Calculations on CoPdSb4 (space group No. 10) with r²SCAN yield an absorption of a small sphere in water (400 to 700 nm) of 10 μm²/μm³ and an absorption of a small sphere in water (700 to 1350 nm) of 3.5 μm²/μm³.
Calculations on a vacancy on the O sublattice (V(O)) in Zn2BeO3 (space group No. 44) (on the 2b lattice site at 0, 0.5, 0.3) with r²SCAN with HSE06 band edges (remark: further charges may be stable) yield a transition level above valence band (+2/+1) of 2.04 eV, a transition level below conduction band (+2/+1) of 1.53 eV, a transition level above valence band (+1/0) of 2.14 eV and a transition level below conduction band (+1/0) of 1.43 eV.
Calculations on Sr-site La (La(Sr)) in Sr6SeS5 (space group No. 12) (Wyckoff position 4i (0.25, 0, 0.75), at the chemical potential limit that most favours the defect) with r²SCAN+rVV10 with HSE06 band edges yield a formation energy with Fermi level at valence band top (charge +1) of -2.62 eV and a formation energy with Fermi level at valence band top (charge 0) of 0.68 eV.
Calculations on the (10-11) surface of CdIn4Sb4Se (space group R3m) (ending in In over Se and, on the other side, ending in Sb over In, Sb and In) with r²SCAN+rVV10 yield a mean surface energy of 0.64 J/m² and a mean tensile surface stress averaged over directions of 0.3 N/m.
With r²SCAN+rVV10, we obtain for C12H6MnN2O4 (space group No. 15) a formation energy of -0.36 eV per atom.
Calculations on CaIrInSn (space group Cmc21) (at 2 GPa) with TM yield a density of states within about 0.2 eV of the Fermi level of 0.453 states/eV per atom.
Calculations on Sc4AgZnAl2 (space group No. 166) with r²SCAN yield a states at the Fermi level of 0.66 per eV per atom.
Calculations on Sc6TaO12 (space group No. 148) with GGA-PBEsol yield a volume of 11.3 Å³ per atom.
With r²SCAN with HSE06 band edges, we obtain for Zn-site Gd (Gd(Zn)) in Mg2ZnN2 (space group No. 139) (in equilibrium with the host's decomposition products) a formation energy with Fermi level in mid gap of 3.22 eV.
With r²SCAN+U, we obtain for CaMnO2 (space group No. 59) a volume of 12.3 Å³ per atom.
Calculations on PdSe2 on WS2 with r²SCAN+rVV10 yield a binding energy of 15.7 meV/Å², a spacing of 3.29 Å and an interface dipole of -0.0231 eV.
Calculations on CsNa2BS3 (space group No. 59) with r²SCAN+rVV10 yield a mean Bader basin volume (Cs) of 38.8 Å³, a mean Bader basin volume (Na) of 9.5 Å³, a mean Bader basin volume (B) of 4.5 Å³ and a mean Bader basin volume (S) of 36.4 Å³.
With r²SCAN, we obtain for Ti2RhAl (space group No. 139) an absorption of a small sphere in water (400 to 700 nm) of 14 μm²/μm³ and an absorption of a small sphere in water (700 to 1350 nm) of 4.3 μm²/μm³.
With r²SCAN+U, we obtain for Sr4CrNb3O12 (space group No. 229) a field gradient Vzz (Sr) of -1.94 ×10²¹ V/m², a field gradient's asymmetry (Sr) of 0.00, a quadrupole coupling size (Sr) of 14.3 MHz, a highest NQR line (Sr) of 2.38 MHz, a field gradient Vzz (Cr) of 0.00 ×10²¹ V/m² and a field gradient Vzz (Nb) of 0.96 ×10²¹ V/m².
With r²SCAN, we obtain for SrRh2Si2 (space group No. 70) a field gradient Vzz (Si) of 5.99 ×10²¹ V/m² and a field gradient's asymmetry (Si) of 0.64.
Calculations on Mg12AuIn3 (space group No. 123) with r²SCAN yield a states at the Fermi level of 0.35 per eV per atom.
Calculations on YBi (space group P63/mmc) with r²SCAN+rVV10 yield a computed band gap with spin-orbit coupling of 0.00 eV. Experiment gives YBi (Fm-3m) a band gap of 0 eV (metallic, no gap).
Calculations on ordered Mg0.75Cd0.25O (space group No. 65) (at a pressure of 5 GPa) with r²SCAN yield a lowest optical phonon at the zone centre (negative if imaginary) of 163.1 cm⁻¹, a mean lattice thermal conductivity at 300 K of 11.29 W/(m K) and a mean lattice thermal conductivity at 300 K with a single isotope of each element of 11.70 W/(m K).
Calculations on C5H5BO4 (space group No. 14) ((001) plane strained biaxially by -2.4%) with r²SCAN+D3(BJ) yield a mean electron effective mass of 4.45 electron masses.
With r²SCAN+rVV10, we obtain for P63/mmc CrSb(10-10) on P63/mmc Nb2GaC(0001) a work of separation of 3.04 J/m², a shortest distance across of 2.77 Å and a contact potential of 0.245 eV.
With r²SCAN+rVV10, we obtain for KPaP2 (space group No. 166) a field gradient Vzz (K) of -2.02 ×10²¹ V/m², a field gradient's asymmetry (K) of 0.00, a quadrupole coupling size (K) of 2.94 MHz, a highest NQR line (K) of 1.47 MHz, a field gradient Vzz (Pa) of 28.2 ×10²¹ V/m² and a field gradient's asymmetry (Pa) of 0.00.
Calculations on Ba3Y4O9 (space group No. 146) ((0001) plane strained biaxially by -2.4%) with PET-MAD-S 1.6 (machine-learned potential) yield a volume of 16.5 Å³ per atom.
With r²SCAN shifted to the HSE06 gap+SOC, we obtain for Na3AlBi2 (space group No. 72) a refractive index at long wavelengths of 3.81, an electronic permittivity of 14.5, a refractive index at 589 nm of 3.63, a birefringence at long wavelengths of 0.590, a birefringence at 589 nm of 0.708 and an onset of direct absorption at 1 per μm of 0.57 eV.
With r²SCAN+U, we obtain for NiPa2O6 (space group No. 58) an electron mass (along c) of 34 m_e and an electron mass (along a) of 40 m_e.
With BEEF-vdW, we obtain for Ca6Si2SO (space group No. 12) a formation energy of -1.23 eV per atom.
With r²SCAN+rVV10, we obtain for C2H3F2NO (space group No. 14) a distance to the next valence band of 0.00 eV.
With r²SCAN+rVV10, we obtain for CaHAt2 (space group No. 2) an electron mass within layers of 0.66 m_e, an electron density of states mass of 2.2 m_e, an effective density of conduction states at 300 K of 8.4e+19 per cm³, a distance to the next conduction band of 0.01 eV, a hole mass of 1.4 m_e and a hole mass within layers of 1.1 m_e.
Calculations on Sr4Mg6F19 (space group No. 197) with r²SCAN yield a vibrational free energy (50 K) of 48 meV/atom, a vibrational free energy (100 K) of 46 meV/atom, a vibrational free energy (200 K) of 33 meV/atom, a vibrational free energy (298 K) of 11 meV/atom, a vibrational free energy (600 K) of -95 meV/atom and a vibrational free energy (1000 K) of -294 meV/atom.
With r²SCAN+rVV10, we obtain for Pnma PtGe(101)/P63/mmc Ta2GaC(0001) a work of separation of 4.31 J/m², a shortest distance across of 2.57 Å and a contact potential of -0.08 eV.
With r²SCAN, we obtain for Ti2Co3Sn (space group No. 164) a states at the Fermi level of 0.26 per eV per atom.
Calculations on rock-salt CdS (space group Fm-3m) (+3.6% biaxial strain in the (111) plane) with HSE yield a computed band gap of 1.11 eV. Experimentally, unstrained CdS (phase not stated) has a band gap of 2.4 eV (bulk macrocrystals).
With r²SCAN, we obtain for WRuIr2 (space group Cmcm) a mean Bader charge (W) of 1.23 e, a mean Bader charge (Ru) of -0.02 e and a mean Bader charge (Ir) of -0.60 e.